Simulation summary

In experiments on unstrained Li2O (Fm-3m), the electronic permittivity is 2.68 (infrared reflectivity) and the refractive index is 1.644 (at 589.3 nm, 293 K). According to PBEsol, Li2O (Fm-3m) (+3% uniaxial strain along [001]) has a lowest ω_opt(Γ) (< 0 if imaginary) of 421.4 cm-1, a direction-averaged optical dielectric constant of 2.954, a direction-averaged n(0) of 1.719 and an optical anisotropy Δn (n_e − n_o) of -0.004.
At the r2SCAN level, the yttrium rhenium oxide Y3ReO7 (C2221, No. 20) (remark: without LO-TO splitting) shows a highest optical phonon frequency at Γ of 809 cm-1.
According to r2SCAN, the interface between TaNi2Ga and Si(110) has an interfacial energy per unit area (γ_int) of 0.44 J m⁻².
According to HSE06+SOC, SnCdSbAs (I212121, No. 24) has a thermoelectric power of the undoped crystal at 300 K with density-of-states scattering of -48 μV K⁻¹, a thermoelectric power of the undoped crystal at 600 K with density-of-states scattering of -35 μV K⁻¹ and a thermoelectric power of the undoped crystal at 900 K with density-of-states scattering of -30 μV K⁻¹.
According to PBEsol+DMFT at 600 K with a fixed double counting, intermetallic Mn2Al9 (P21/c, No. 14) (double counting: fixed, bands: pbesol, kelvin: 600) has a magnetic-ion share of the DMFT DOS at the gap edge where that share is smaller (0 if gapless or if a wide band sets the gap) of 0.00 %.
At the r2SCAN level, intermetallic Ti2Ni9Ga (P4/mmm, No. 123) shows a modulus of the gallium nuclear quadrupole coupling e²Qq/h of 0.802 MHz and a highest pure quadrupole resonance frequency of gallium of 0.401 MHz.
According to r²SCAN+SOC, the copper manganese chromium sulfide CuMnCr4S8 (F-43m, No. 216) has an orbital moment of Cu for a-axis magnetisation of 0.018 Bohr magnetons and an orbital moment of Cr for a-axis magnetisation of -0.019 Bohr magnetons.
According to PBE0, Nb on the Sn site adjacent to a vacant Sn site (Nb_Sn–Vac_Sn) in cassiterite (tin dioxide) (remark: Nb_Sn–v_Sn can rearrange into a lower defect) has a triple acceptor level (2-/3-) above E_v of 2.59 eV.
At the HSE06 level, the magnesium gallium carbide Mg3GaC (Pm-3m, No. 221) shows a VRH Poisson's ratio of 0.236, a polycrystalline P-wave velocity of 6.442 km/s, a polycrystalline transverse sound velocity of 3.787 km/s and a Debye temperature from elastic constants of 486.5 K.
According to r2SCAN, the indium copper tin sulfide InCuSnS3 (P21/m, No. 11) has a lowest ω_opt(Γ) (< 0 if imaginary) of 27.19 cm-1.
According to r2SCAN, the rhodium platinum antimonide Rh2Pt8Sb (C2/m, No. 12) has a magnetisation μ_0M of 0.23 T and a spin polarization at E_F of -9 %.
At the HSE06+SOC level, conduction-band electrons in calcium magnesium bismuth nitride Ca2MgBiN (P4/mmm, No. 123) shows a thermopower S with 1e+18 carriers/cm³ at 300 K of 22 μV K⁻¹, a thermopower S with 1e+19 carriers/cm³ at 300 K of 6 μV K⁻¹ and a thermopower S with 1e+20 carriers/cm³ at 300 K of -28 μV K⁻¹.
At the r²SCAN+U level, the lead copper manganese chloride PbCu2MnCl6 (R-3, No. 148) shows a m_h* (ab plane) of 8.0 mₑ and an effective hole mass along the crystallographic c axis of 15 mₑ.
According to r2SCAN, the scandium copper silicide Sc2CuSi3 (Fmmm, No. 69) has an average interband ε₂ between 800 and 2500 nm of 22.
At the r2SCAN level, CuTb3SiS7 (P63, No. 173) shows a mean phonon frequency ⟨ω⟩ for Tb atoms of 102 cm-1, a mean phonon frequency ⟨ω⟩ for Cu atoms of 149 cm-1, a mean phonon frequency ⟨ω⟩ for Si atoms of 398 cm-1 and a mean phonon frequency ⟨ω⟩ for S atoms of 257 cm-1.
According to r²SCAN+U, the indium uranium chloride In3UCl7 (Cm, No. 8) has an E above hull of 61 meV per atom and a volumetric mass density of 3.91 g/cm³.
According to rVV10, SnKBrI2 (P21/m, No. 11) has an electron effective mass of 0.65 mₑ.
At the r2SCAN level, intermetallic Li8Pb3 (R-3m, No. 166) shows a λ_e-ph of 0.31, a proportion of the total e-ph coupling strength λ carried by the three lowest-lying branches of 25 %, a superconducting T_c of 0.00 K, a superconducting critical temperature T_c (anisotropic calculation) of 0.00 K, a Sommerfeld constant γ including the electron-phonon factor (1 + λ) of 6.3 mJ/(K² mol of formula units) and an electronic density of states N(E_F) for both spin directions of 0.18 per eV per atom.
According to r2SCAN, the zirconium titanium oxide Zr6Ti12O (R-3m, No. 166) has a shear modulus of 44 GPa and a Young modulus of 116 GPa.
According to r2SCAN, intermetallic Ca2Ir3Zn (R-3m, No. 166) has a distance between the nearest iridium and zinc atoms of 2.63 Å and a distance between the nearest calcium and iridium atoms of 3.10 Å.
At the r2SCAN level, Y4Ni3Zn (Pmm2) shows a bulk modulus B_0 of 75 GPa.
According to WC, V2LaSi2C (P4/mmm, No. 123) (+2.4% shear strain between [100] and [001]) has a mean density of states in a window of roughly ±0.2 eV centred on E_F of 0.608 states/eV per atom.
At the r2SCAN level, K2PdS2 (Immm) (at 300 K) shows a third-order force as a percentage of the second-order force for classical thermal displacements of 21, a percentage contribution of four-phonon processes to the scattering of heat-carrying phonons of 14 and a percentage of κ_lat carried by phonon coherences of 3.
At the r2SCAN level, intermetallic Y2Ir3Cu (R-3m, No. 166) (remark: metallic, and in good metals electrons carry most of the heat) shows a Wiedemann–Franz estimate of κ_e at T = 300 K of 19 W m-1 K-1, a bulk/shear modulus ratio of 2.63, a P-wave velocity V_P of 4.59 km/s, a shear wave velocity of 2.31 km/s, a mean sound velocity v_m of 2.59 km/s, a T_D of 297 K and a κ_ph,min of 0.76 W m-1 K-1.
At the r²SCAN+SOC level, p-type carriers in barium strontium germanide BaSrGe (Pnma, No. 62) (remark: The undoped crystal's own electrons and holes change the coefficient by 10 μV/K or more up to 10¹⁸ per cm³ at 300 K, up to 10¹⁹ at 600 K and up to 10²⁰ at 900 K, and the second set's often at heavier doping and lower temperature too. Those values, of which some even have their sign reversed, hang on the gap, and on giving electrons and holes the same relaxation time. r2SCAN usually makes a gap too narrow. HSE06 gives these bands a gap of 0.36 eV) shows a peak relaxation-time-normalized power factor at 300 K of 4.0 ×10¹⁰ W/(m K² s) and a peak relaxation-time-normalized power factor at 600 K of 8.9 ×10¹⁰ W/(m K² s).
At the r²SCAN+U level, the iron oxide Fe5O8 (C2/m, No. 12) shows a single-crystal elastic constant C11 of 207 GPa, a single-crystal elastic constant C12 of 91.6 GPa, a single-crystal elastic constant C13 of 78.7 GPa, a single-crystal elastic constant C22 of 321 GPa, a single-crystal elastic constant C23 of 117 GPa and a single-crystal elastic constant C33 of 247 GPa.
According to PBEsol, the lanthanum rhodium phosphide LaRhP (P63/mmc, No. 194) has a Voigt–Reuss–Hill shear modulus of 37.49 GPa, an E_VRH of 102.3 GPa, a stiffness matrix element C11 of 205.7 GPa, a stiffness matrix element C12 of 142.8 GPa, a stiffness matrix element C13 of 80.08 GPa and a stiffness matrix element C33 of 153.9 GPa.
At the r2SCAN level, Fe2Ba2OSe2F2 (I4/mmm, No. 139) shows an enthalpy of formation of -2.30 eV atom⁻¹.
According to r²SCAN+SOC, CdSb2S4 (C2/m, No. 12) has a spin splitting of the valence band of 0.00 meV, a spin-splitting parameter α of the valence band of 0.00 eV Å, a spin splitting Δ_CB of 0.00 meV and a SOC-induced spin-splitting parameter α (conduction band) of 0.00 eV Å.
According to r²SCAN+SOC, electrons in Sr2TiSnO6 (C2/m) has a thermopower S with 1e+18 carriers/cm³ at 300 K of -592 μV K⁻¹, a thermopower S with 1e+19 carriers/cm³ at 300 K of -402 μV K⁻¹, a thermopower S with 1e+20 carriers/cm³ at 300 K of -257 μV K⁻¹ and a thermopower S with 1e+21 carriers/cm³ at 300 K of -183 μV K⁻¹.
At the r2SCAN level, SrHfAs2O8 (C2/m, No. 12) shows a shear modulus of 38.1 GPa, a Young modulus of 93.6 GPa, a Poisson ratio of 0.23, a volumetric mass density of 5.07 g/cm³, a bulk modulus of 47.5 GPa and a universal anisotropy factor A_U of 1.4.
At the PBEsol+D3(BJ)-ATM level, the scandium indium sulfide ScInS2 (P63/mmc, No. 194) shows a lowest ω_opt(Γ) (< 0 if imaginary) of 41.20 cm-1.